Computed values

Formula	Symmetry	System	Functional	Result	experiment
monoclinic lanthanum orthoniobate	-	-	r2SCANh	volume 13.9 Å³ per atom	volume = 13.95 Å³/atom (diffraction)
HfFeF6	Immm, no. 71	-	r2SCAN+U	volume 16.8 Å³ per atom	-
InSbSe3	Cmc21	sheet, 1 layer	HSE06+D3	cleavage energy 0.21 J/m²	-
MoRb2OCl5	I4mm, no. 107	-	r2SCAN+U+rVV10	mean electron effective mass 5.50 electron masses	-
PbSnCo	P4/nbm, no. 125	2:2 superlattice	HISS	density of states within about 0.4 eV of the Fermi level 0.386 states/eV per atom	-
CaFe3O13P3	P21/m, no. 11	-	r2SCAN+U	vibrational free energy (50 K) 88 meV/atom; vibrational free energy (100 K) 86 meV/atom; vibrational free energy (200 K) 79 meV/atom; vibrational free energy (298 K) 65 meV/atom; vibrational free energy (600 K) -9 meV/atom; vibrational free energy (1000 K) -160 meV/atom	-
PdSr2	Pnma, no. 62	(001) face, Sr termination above Pd, Sr and Sr	r²SCAN	outer atoms move out from slab middle (Sr) 0.33 Å	-
α-quartz germanium oxide	-	F at the O position	DD-RSH-CAM	transition level above valence band (+1/-1) 6.09 eV; transition level below conduction band (+1/-1) 2.47 eV	-
FePaAsN	P4/nmm, no. 129	-	r²SCAN	mean Bader charge (Pa) 2.33 e; mean Bader charge (Fe) 0.41 e; mean Bader charge (As) -1.21 e; mean Bader charge (N) -1.53 e	-
InSc2S	R-3m, no. 166	-	r²SCAN	superconducting temperature at other mu star (0.10) 0.11 K; superconducting temperature at other mu star (0.16) 0.00 K	-
TiAlBa2Te5	Cmc21, no. 36	-	r2SCAN+rVV10	volume 33.6 Å³ per atom	-
InPt7Ge2	I4/mmm, no. 139	-	r²SCAN	plasma frequency 4.34 eV; rms Fermi velocity 5.86 ×10⁵ m/s; resistivity times mean free path 16.6 ×10⁻¹⁶ Ω m²; lowest plasma frequency 4.12 eV; highest plasma frequency 4.75 eV; resistivity times mean free path along best axis 12.7 ×10⁻¹⁶ Ω m²	-
SnCuSb	P3m1, no. 156	-	mTASK	density of states within about 0.2 eV of the Fermi level 0.341 states/eV per atom; mean Fermi velocity 11.48 10⁵ m/s	-
6H-perovskite Ru2LaBa3O9	-	-	r²SCAN	volume 15.5 Å³ per atom	-
In2AgSbTe2	Cmc21, no. 36	-	HSE06 + SOC	undoped conductivity over relaxation time (300 K) 0.0014 ×10¹⁸ per Ω m s; undoped conductivity over relaxation time (600 K) 0.11 ×10¹⁸ per Ω m s; undoped conductivity over relaxation time (900 K) 0.57 ×10¹⁸ per Ω m s	-
Be2Na4K2O5	P42/mnm, no. 136	N at the O position, Wyckoff position 8j (0.23, 0.23, 0.36)	r2SCAN with HSE06 band edges	transition level above valence band (+1/0) 0.23 eV; transition level below conduction band (+1/0) 3.91 eV; transition level above valence band (0/-1) 3.18 eV; transition level below conduction band (0/-1) 0.96 eV	-